Computed values

Crystal & Symmetry & Case & experiment & Functional & Remark & Result \\
\hline
EuIBr & Pnma & - & - & r²SCAN+rVV10 & - & mean phonon frequency (Eu) 72 cm-1; mean phonon frequency (I) 75 cm-1; mean phonon frequency (Br) 109 cm-1 \\
ScPd2AgAl2 & P-3m1 & - & - & r²SCAN & - & nearest neighbours (Pd–Al) 2.55 Å; nearest neighbours (Ag–Al) 2.81 Å; nearest neighbours (Sc–Ag) 2.93 Å \\
MnCr2TiO6 & R3 & - & - & r²SCAN+U & - & mean Bader charge (Mn) 1.56 e; mean Bader charge (Cr) 1.87 e; mean Bader charge (Ti) 2.35 e; mean Bader charge (O) -1.28 e \\
CaCoN$_3$ & Pmma & - & - & r²SCAN & - & volume 13.9 Å³ per atom \\
film of orthorhombic strontium zirconate (101) on cubic germanium (100), coincidence cell 3 & - & - & - & r²SCAN+rVV10 & - & work of separation 1.09 J/m²; shortest distance across 1.86 Å; interface dipole -1.01 eV \\
SrCa19 & P4/mmm & (115) surface, ending in SrCa19 over SrCa19 & - & r²SCAN & - & outer atoms move out from slab middle (Ca) -0.08 Å; outer atoms move out from slab middle (Sr) 0.15 Å \\
Zr$_2$Fe$_2$Co$_{15}$ & R-3m & - & - & r²SCAN & - & resistivity times mean free path along worst axis 16.9 ×10⁻¹⁶ Ω m²; spin polarisation of current 76 % \\
K2MoO3(SeO3) & P21/c & - & volume 16.50 Å³/atom (diffraction) & r²SCAN & - & volume 16.4 Å³ per atom \\
CuPtF$_6$ & P-1 & (01-1) facet, terminated by half a layer of F over half a layer of F and 2 F, from the bulk band edges & - & HSE & - & surface ionization energy 9.59 eV \\
Ru$_3$Al$_2$Sn & P4/mmm & - & - & r²SCAN & - & mean Bader basin volume (Ru) 20.2 Å³; mean Bader basin volume (Al) 5.4 Å³; mean Bader basin volume (Sn) 14.3 Å³ \\
BaSe$_2$S & Cmm2 & (001) facet & - & r²SCAN+rVV10 & - & surface energy 0.56 J/m² \\
Ti2Co6C & Fm-3m & - & - & r²SCAN & metallic, and in good metals electrons carry most of the heat & bulk over shear modulus 1.98; longitudinal sound speed 7.11 km/s; transverse sound speed 3.91 km/s; mean sound speed 4.35 km/s; Debye temperature 591 K; minimum lattice thermal conductivity 1.7 W/(m K) \\